First-principles data

A (11-20) slab of ordered In$_{0.5}$Al$_{0.5}$Bi (space group R-3m) (slab thickness = 6.4 Å) was studied in rev-vdW-DF2, where its work function equals 4.2 eV.

Within r²SCAN, a (001) slab of tungsten molybdenum silicide (W$_{2}$MoSi$_{6}$) (space group Immm) (slab thickness = 19.4 Å) is found to have a work function of 5.0 eV.

Within r²SCAN+rVV10, a sheet of WPI (space group P63mc) (3 layers) (remark: doubtful) is found to have a work function of 3.1 eV.

A (001) slab of bcc molybdenum (slab thickness = 7.8 Å) was studied in LDA, where its work function equals 4.4 eV. In experiments on it, the work function is 4.4 eV (single crystal, (001) face).

Within PBE+D3(BJ), a nanosheet of Hf$_{2}$ZrSe$_{3}$Te$_{3}$ (space group Cm) (2-layer slab) is found to have a work function of 4.9 eV.

Within r²SCAN, a (100) slab of thorium osmium silicide (ThOsSi$_{3}$) (space group I4mm) is found to have a work function of 4.2 eV.

Within r²SCAN, the (010) surface of Ba5NiCuAg3 (space group Cmc21) (no spin) is found to have a work function of 2.2 eV.

Within r²SCAN+rVV10, the (151) surface of Ba2InN (space group Cmcm) is found to have a work function of 1.8 eV.

Within r²SCAN, a (10-13) slab of hexagonal magnesium diboride is found to have a work function of 4.4 eV.

A (0001) slab of Sc$_{3}$Al intermetallic (space group P6$_{3}$/mmc) (slab thickness = 5.0 Å) was studied in PBEsol, where its work function equals 3.8 eV.

The (100) surface of AuGa (space group Pnma) was studied in r²SCAN, where its work function equals 4.5 eV.

Within PBE, a (001) slab of WMo$_{2}$ intermetallic (space group Fmmm) (slab thickness = 6.7 Å) is found to have a work function of 4.6 eV.

Within PBE, the point defect $\mathrm{Cl_{Te}}$ in a sheet of WSeTe (substituted fraction x = 1/12) (remark: doubtful) is found to have a work function of 3.3 eV.

A (111) slab of rock-salt indium monoselenide (space group Fm-3m) (alternative termination) was studied in r²SCAN, where its work function equals 4.0 eV. Measurements on InSe (R3m) find a work function of 4.5 eV ((001) face, XPS secondary-electron cutoff).

The (10-12) surface of LaRh3B2 (space group P6/mmm) was studied in r²SCAN, where its work function equals 3.5 eV.

Within PBE, a (001) film of In (about 12 Å thick, with Fe for the outermost In) is found to have a work function of 3.7 eV.